Formula  Symmetry  Case  Method  Remark  Calculated band gap [eV]  measured
monoclinic Nd2MgMo2O10  P21/c, No. 14  -  r2SCAN+rVV10  4f levels left out  1.68  -
KZnVO4  Cc  start: HSE06  GW (G0W0 from HSE06)  -  6.42  -
orthorhombic Cu2ZnSnS4 (copper zinc tin sulfide)  Pmn21, No. 31  -  HSE06  -  1.25  -
monoclinic BaGe2S5  Cm, No. 8  -  HSE06  -  2.62  -
tetragonal CdHgS2  P-4m2, No. 115  -  WC  -  0.18  -
trigonal Hg3SiTe2F6  P-3m1, No. 164  -  HSE06  -  3.38  -
Li5TaS4Br2  Amm2  -  HSE06  -  3.44  -
orthorhombic Ba2ZnAs2  Ibam, No. 72  -  HSE06  -  1.17  -
Li3VO4  P-43m  -  HSE06  -  5.55  Li3VO4 (Pmn21): optical gap = 3.87 eV (single crystal, UV-visible transmission edge)
monoclinic Li4CuF6  C2/m, No. 12  -  r2SCAN  -  1.15  -
tetragonal K2RuTaO6  P4/mmm, No. 123  -  HSE06  -  1.36  -
K2Si5S11  P1  -  r2SCAN+rVV10  -  2.87  -
tetragonal CsLiWO4 (caesium lithium tungstate)  I-4, No. 82  start: r²SCAN  GW (G0W0 from r2SCAN)  -  7.40  -
tetragonal YOs2Si2  I4/mmm, No. 139  -  PBEsol  -  0.00  -
hexagonal CaBe3O4  P-62c, No. 190  -  HSE06  -  5.47  -
ZnHg3Te4  P-43m  -  PBE  -  0.00  -
SrTe2  I4/mcm  -  r2SCAN+rVV10  -  0.53  -
cubic CsKS  F-43m, No. 216  -  HSE06@PBE  -  3.02  -
trigonal Cu2SSe  P3m1, No. 156  +1.5% uniaxial strain parallel to [0001]  PBE  -  0.00  -
orthorhombic BaCuSe2  Cmce, No. 64  -  r2SCAN  -  0.39  -
AgBiS2  C2/c  -  r2SCAN  -  1.07  AgBiS2 (phase not stated): band gap = 0.9 eV (reflectivity)
monoclinic Ga2TeSe  Cm, No. 8  -  HSE06@PBE  -  1.27  GaTe0.5Se0.5 (alloy, monoclinic, C2/m): band gap = 1.8 eV (nanostructure, photoluminescence)
hexagonal NbRuAs  P63mc, No. 186  -  r2SCAN  -  0.00  -
trigonal ScAlN2  P3m1, No. 156  using the ScGaN2 cell parameters  PBEsol  -  3.05  -